Computed values

crystal, symmetry, case, method, result, expt.
MnP-type IrSi, Pnma, -, "a learned potential, harmonic, on a structure that the potential relaxed and DFT didn't", "frequency of the softest zone-centre optic mode with a machine-learning interatomic potential (negative when imaginary) 90 cm^-1; highest Γ-point phonon frequency without LO-TO splitting (machine-learning potential) 432 cm^-1; MLIP-predicted frequency of the softest cell-doubling mode (negative for an unstable mode) 46 cm^-1; wavenumber of the largest imaginary mode from a machine-learned force field (written as negative, 0 if absent) -25 cm^-1; upper limit of the phonon spectrum predicted by an ML potential 462 cm^-1", -
Na₂ZnGeSe₄, I-4, -, r²SCAN, Eg^dir (r2SCAN starting bands) 2.19 eV, -
WNiP₂, P6₃/mmc, -, r²SCAN, enthalpy of formation -0.5 eV atom⁻¹, -
KSiPTe, Cc, -, r²SCAN, clamped-ion permittivity ε∞ computed with the r2SCAN functional 6.07, -
HfNbSe₄, P2/m, -, PBE+D3(BJ), a-axis lattice constant 6.060 angstrom; lattice constant b 3.554 angstrom; unit-cell parameter c 6.180 angstrom; crystallographic density Dx 7.326 g/cm³; mean nearest-neighbour (NN) spacing 2.617 angstrom; conventional unit-cell parameter β 90.06 degrees, -
Bi2OCl2F2, P21/m, -, r²SCAN+rVV10, crystallographic density Dx 7.25 g/cm³; cohesive energy 3.62 eV atom⁻¹, -
WMoS₂Te₂, Cm, "atomically thin sheet, 2L", PET-OMAD-S+D3(BJ) (machine-learned potential), cleaving energy 0.9 J/m^2, -
Fe₂CoSn₃, Cmmm, -, GGA-PBE, net spin moment 0.0 Bohr magnetons per atom, -
L12 YPd3, Pm-3m, -, DFT-LDA, average volume per atom 16 Å3/atom, volume = 16.89 Å³/atom (diffraction)
CsRu(PO₄)₂, C2/m, -, r²SCANh, computed Eg (direct) 1.99 eV; crystallographic density Dx 3.80 g/cm³, -
Mg₂NH, Pmmn, -, r²SCAN, net spin moment 0.0 Bohr magnetons per atom, -
Li₅BiS₄, R-3m, -, r²SCAN+rVV10, net spin moment 0.0 Bohr magnetons per atom, -
EuHgGeSe₄, Ama2, -, r²SCAN+rVV10, average volume per atom 27 Å3/atom, -
CdAl₂, Immm, "(100) face, film thickness 13.0 Å", GGA-PBE, computed bandgap 0.0 eV, -
Janus SnSSe, -, "atomically thin sheet, 3L", PBEsol+D3, cleaving energy 0.4 J/m^2, -
TbSF, P4/nmm, -, GGA-PBE, average volume per atom 17 Å3/atom, volume = 16.55 Å³/atom (diffraction)